Simulation summary

According to PET-MAD-S 1.6 (machine-learned potential), WMo2N3 (space group C2/m) has a volume per atom of 10.0 Å3/atom. At the DFT (r2SCAN) level, Rb2FeVO5 (space group P212121) shows a formation energy per atom of -2.23 eV/atom. At the r²SCAN, from the optical spectrum level, rhombohedral PdPtSr6 (space group R-3) shows a Drude plasma frequency of 2.08 eV. At the DFT (r2SCAN) level, orthorhombic BaIn2Te4 (space group Cccm) shows a volumetric mass density of 5.33 g/cm3, a ΔE vs. competing phases of -56 meV atom⁻¹ and a cohesion energy of 3.26 eV/atom. At the DFT (r2SCAN) level, Th2SnN2S2 (space group R-3m) shows a volumetric mass density of 7.63 g/cm3, a ΔE vs. competing phases of 47 meV atom⁻¹ and a cohesion energy of 6.09 eV/atom. At the r²SCAN+rVV10 level, rhombohedral AuPSi (space group R3m) shows a formation energy per atom of -0.21 eV/atom. At the DFT (r2SCAN) level, rhombohedral potassium nitrate (KNO3) (space group R3m) shows a maximum thickness-extensional electromechanical coupling k_t² of 14.1 %, a maximum longitudinal piezoelectric strain coefficient of 25.9 pC/N, a highest longitudinal piezoelectric stress constant of 0.29 C/m², a maximum effective transverse piezoelectric coefficient e31,f of 0.23 C/m², a piezoelectric voltage coefficient g33 along the direction of its maximum of 635.7 mV m/N and a maximum energy harvesting figure of merit e31,f²/ε of 1.4 GPa. According to r²SCAN+U+rVV10, V2O3(OH) (space group P21) has a magnetic moment per atom of 0.43 μ_B/atom. At the DFT (PBEsol) level, rocksalt calcium telluride (pressurized to 0.5 GPa) shows a lattice parameter a of 6.266 Å, a volumetric mass density of 4.526 g/cm3, a mean NN distance of 3.133 Å, a min. Ca–1NN distance of 3.133 Å, a distance from calcium to the furthest atom in its first coordination sphere of 3.133 Å and a ΔV/V0 of -1.204 %. When CaTe (B1, Fm-3m) at ambient pressure is measured, the density is 4.33 g/cm³. When CaTe (rock-salt, Fm-3m) at ambient pressure is measured, a = 6.34 Å (298 K). According to GW (G₀W₀@PBE), cubic perovskite BTO has a calculated Eg of 3.11 eV. As measured, it has a band gap of 3.41 eV (thermal gap from high-temperature equilibrium conductivity (above 600 C), conductivity minimum vs PO2). According to DFT (r2SCAN), rhombohedral KO12Sb5Zn (space group R-3m) has a volumetric mass density of 5.08 g/cm3, a ΔE vs. competing phases of 281 meV atom⁻¹ and a cohesion energy of 3.90 eV/atom. At the DFT (PBE) level, hexagonal AlCTiW (space group P6_3mc) shows a formation energy per atom of -0.50 eV/atom. At the DFT (r2SCAN) level, monoclinic AgO5SiTa (space group Cc) shows a volumetric mass density of 6.53 g/cm3, a ΔE vs. competing phases of 9 meV atom⁻¹ and a cohesion energy of 6.23 eV/atom. According to hybrid DFT (HSE06), RbNa2Cd3As3 (space group P63/mcm) has a calculated direct band gap of 0.36 eV. According to the learned potential PET-OMATPES (at r²SCAN's structures), orthorhombic Ni4Si7Y4 (space group Cmcm) has a MLIP formation energy of -0.849 eV/atom, a ΔE vs. the mixture or the other trial (MLIP) of 35 meV atom⁻¹ and a P_MLIP (DFT cell) of -0.1 GPa. According to r²SCAN+rVV10, Mg5GeAs2 (space group R-3m) has a calculated Eg of 0.91 eV. According to DFT (r2SCAN), Cs2LaGaO4 (space group I-4) has a formation energy per atom of -2.34 eV/atom. At the DFT (r2SCAN) level, rhombohedral NaPt2Ra2 (space group R-3m) shows a magnetic moment per atom of 0.09 μ_B/atom. At the hybrid DFT (HSE06) level, hexagonal AlBaF6Rb (space group P6_3mc) shows a calculated Eg of 10.09 eV. At the PBE0 level, triclinic Ba2C4MgO10 (space group P-1) shows a calculated Eg of 5.72 eV. According to DFT (PBEsol), La4PTe3 (space group Pm-3m) has a formation energy per atom of -1.55 eV/atom. At the DFT (r2SCAN) level, monoclinic Ca2IO4P (space group P2_1/c) shows a self-trapped hole (STH) binding energy of 0.54 eV and a depth of the in-gap state of the self-trapped hole of 1.77 eV. According to SevenNet-0 (machine-learned potential), trigonal palladium ditelluride (PdTe2) (space group P-3m1) (-0.8% biaxial strain parallel to (0001)) has a volume per atom of 25.5 Å3/atom. As measured, unstrained PdTe2 (P-3m1) has a volume of 23.90 Å³/atom (113 K, diffraction). At the DFT (r2SCAN) level, orthorhombic Fe6Ga4Mo2Sc (space group Immm) shows a calculated Eg of 0.00 eV.